DFT results

Cs2Mg15H32 [C2/m, #12] by r²SCAN+rVV10 -> rigidity modulus 22 GPa, tensile modulus 53 GPa
Ca2Ag4Ga3Al [P-4m2] by DFT (r2SCAN) -> rigidity modulus 20.8 GPa, tensile modulus 56.6 GPa, negative ratio of transverse to axial strain 0.36, ρ_calc 6.08 g cm⁻³, B 68.5 GPa, elastic anisotropy index Aᵁ 0.77
Y4SiSb2 [I-42d, #122] by r²SCAN+rVV10 -> rigidity modulus 38.9 GPa, tensile modulus 98.5 GPa, negative ratio of transverse to axial strain 0.27, ρ_calc 5.61 g cm⁻³, B 70.4 GPa, elastic anisotropy index Aᵁ 0.41
WC-type zirconium monotelluride by r²SCAN+rVV10 -> rigidity modulus 61 GPa, tensile modulus 152 GPa
Ru2CrGa [P4/mmm, #123] by DFT (r2SCAN) -> rigidity modulus 133 GPa, tensile modulus 336 GPa, negative ratio of transverse to axial strain 0.26, ρ_calc 10.2 g cm⁻³, B 238 GPa, elastic anisotropy index Aᵁ 0.17
ScPd6Ag [P4/mmm] by DFT (r2SCAN) -> rigidity modulus 48.3 GPa, tensile modulus 131 GPa, negative ratio of transverse to axial strain 0.36, ρ_calc 10.5 g cm⁻³, B 158 GPa, elastic anisotropy index Aᵁ 1.8
MgSO3·6H2O [R3, #146] by r²SCAN+rVV10 -> rigidity modulus 11.6 GPa, tensile modulus 31.4 GPa, negative ratio of transverse to axial strain 0.36, ρ_calc 1.78 g cm⁻³, B 31.6 GPa, elastic anisotropy index Aᵁ 1.2 [measured: density 1.723 g/cm³ (hexagonal, calculated from unit cell, X-ray)]
Li3B5O8(OH)2 [P4_12_12, #92] by DFT (r2SCAN) -> rigidity modulus 39.4 GPa, tensile modulus 101 GPa, negative ratio of transverse to axial strain 0.28, ρ_calc 2.33 g cm⁻³, B 75.7 GPa, elastic anisotropy index Aᵁ 0.15
MnCo3Ga4 [P4/mmm, #123] by DFT (r2SCAN) -> rigidity modulus 71.9 GPa, tensile modulus 185 GPa, negative ratio of transverse to axial strain 0.29, ρ_calc 8.70 g cm⁻³, B 146 GPa, elastic anisotropy index Aᵁ 1.3
YbCr2Si2 [I4/mmm, #139] by DFT (r2SCAN) -> rigidity modulus 63.5 GPa, tensile modulus 153 GPa, negative ratio of transverse to axial strain 0.21, ρ_calc 6.54 g cm⁻³, B 86.3 GPa, elastic anisotropy index Aᵁ 0.47
FeCo4Al [C2/m, #12] by DFT (r2SCAN) -> rigidity modulus 102 GPa, tensile modulus 258 GPa, negative ratio of transverse to axial strain 0.26, ρ_calc 7.72 g cm⁻³, B 180 GPa, elastic anisotropy index Aᵁ 1.4
magnesium carbonate (MgCO3) [Pnma, #62] by DFT (r2SCAN) -> rigidity modulus 59.9 GPa, tensile modulus 152 GPa, negative ratio of transverse to axial strain 0.27, ρ_calc 2.92 g cm⁻³, B 110 GPa, elastic anisotropy index Aᵁ 0.42 [measured: MgCO3 (R-3c): shear modulus 68 GPa (Voigt-Reuss-Hill average of ultrasonic constants), Poisson's ratio 0.25; MgCO3 (calcite structure, R-3c): bulk modulus 103 GPa (powder, 300 K, high-pressure synchrotron XRD); MgCO3 (magnesite, R-3c): Young's modulus 169.7 GPa, density 3.037 g/cm³ (given as specific gravity)]
KNa2PS4 [I-42m, #121] by DFT (r2SCAN) -> rigidity modulus 8 GPa, tensile modulus 21.7 GPa
double perovskite Pr2CoTiO6 by r²SCAN+U -> rigidity modulus 75.0 GPa, tensile modulus 196 GPa, negative ratio of transverse to axial strain 0.31, ρ_calc 6.58 g cm⁻³, B 170 GPa, elastic anisotropy index Aᵁ 0.23
aluminium monoselenide (AlSe) [P-6m2, #187] by r²SCAN+rVV10 -> rigidity modulus 18.5 GPa, tensile modulus 46.3 GPa, negative ratio of transverse to axial strain 0.25, ρ_calc 3.52 g cm⁻³, B 25.5 GPa, elastic anisotropy index Aᵁ 3.5
sulvanite-type Cu3VTe4 [P-43m] by DFT (r2SCAN) -> rigidity modulus 21 GPa, tensile modulus 52 GPa
LiIr [P-6m2, #187] by DFT (r2SCAN) -> rigidity modulus 65.9 GPa, tensile modulus 173 GPa, negative ratio of transverse to axial strain 0.32, ρ_calc 12.5 g cm⁻³, B 141 GPa, elastic anisotropy index Aᵁ 4.0
GeSi4H2I [C2/m] by r²SCAN+rVV10 -> rigidity modulus 18 GPa, tensile modulus 44 GPa
Ta2MnB2 [P4/mbm, #127] by DFT (r2SCAN) -> rigidity modulus 205 GPa, tensile modulus 485 GPa, negative ratio of transverse to axial strain 0.18, ρ_calc 13 g cm⁻³, B 257 GPa, elastic anisotropy index Aᵁ 0.16
LaSc2Ag [P4mm, #99] by DFT (r2SCAN) -> rigidity modulus 26.6 GPa, tensile modulus 68.3 GPa, negative ratio of transverse to axial strain 0.29, ρ_calc 5.40 g cm⁻³, B 52.8 GPa, elastic anisotropy index Aᵁ 0.93
K3TaSe4 [Pnma, #62] by r²SCAN+rVV10 -> rigidity modulus 8.5 GPa, tensile modulus 22.2 GPa, negative ratio of transverse to axial strain 0.31, ρ_calc 4.00 g cm⁻³, B 19.0 GPa, elastic anisotropy index Aᵁ 0.22
P2H [C2/m, #12] by r²SCAN+rVV10 -> rigidity modulus 15.1 GPa, tensile modulus 37.0 GPa, negative ratio of transverse to axial strain 0.22, ρ_calc 2.07 g cm⁻³, B 14.5 GPa, elastic anisotropy index Aᵁ 5.4 [measured: P2H (phase not stated): density 1.83 g/cm³ (292 K)]
ZrCu3 [Pmmn, #59] by DFT (r2SCAN) -> rigidity modulus 37 GPa, tensile modulus 102 GPa
Ba2SeS [Pmmn, #59] by r²SCAN+rVV10 -> rigidity modulus 25.0 GPa, tensile modulus 62.9 GPa, negative ratio of transverse to axial strain 0.26, ρ_calc 4.66 g cm⁻³, B 43.5 GPa, elastic anisotropy index Aᵁ 1.0
Hf2Pd3Zn [P4mm, #99] by DFT (r2SCAN) -> rigidity modulus 56.7 GPa, tensile modulus 152 GPa, negative ratio of transverse to axial strain 0.34, ρ_calc 12.2 g cm⁻³, B 160 GPa, elastic anisotropy index Aᵁ 1.8
Hf4NiCuP2 [Pm, #6] by DFT (r2SCAN) -> rigidity modulus 103 GPa, tensile modulus 257 GPa, negative ratio of transverse to axial strain 0.25, ρ_calc 11.5 g cm⁻³, B 170 GPa, elastic anisotropy index Aᵁ 0.23
Ge5AsTe4 [I4/mmm, #139] by r²SCAN+rVV10 -> rigidity modulus 22.9 GPa, tensile modulus 59.3 GPa, negative ratio of transverse to axial strain 0.30, ρ_calc 6.36 g cm⁻³, B 46.4 GPa, elastic anisotropy index Aᵁ 3.5
La2Ru3 [Cmce, #64] by DFT (r2SCAN) -> rigidity modulus 26.8 GPa, tensile modulus 73.9 GPa, negative ratio of transverse to axial strain 0.38, ρ_calc 8.78 g cm⁻³, B 101 GPa, elastic anisotropy index Aᵁ 0.40
LaPd4Zn [Cmmm, #65] by DFT (r2SCAN) -> rigidity modulus 44.4 GPa, tensile modulus 120 GPa, negative ratio of transverse to axial strain 0.35, ρ_calc 9.65 g cm⁻³, B 130 GPa, elastic anisotropy index Aᵁ 0.57
Sr5Mg4Ga4 [I4/m, #87] by DFT (r2SCAN) -> rigidity modulus 14.8 GPa, tensile modulus 38.5 GPa, negative ratio of transverse to axial strain 0.30, ρ_calc 3.58 g cm⁻³, B 31.6 GPa, elastic anisotropy index Aᵁ 3.7
La2Ga7Al [P-4m2, #115] by DFT (r2SCAN) -> rigidity modulus 25.9 GPa, tensile modulus 69.5 GPa, negative ratio of transverse to axial strain 0.34, ρ_calc 6.45 g cm⁻³, B 72.1 GPa, elastic anisotropy index Aᵁ 2.8
zinc gallium oxide spinel by r²SCAN+U -> rigidity modulus 87 GPa, tensile modulus 228 GPa [measured: Young's modulus 227 GPa (polycrystal)]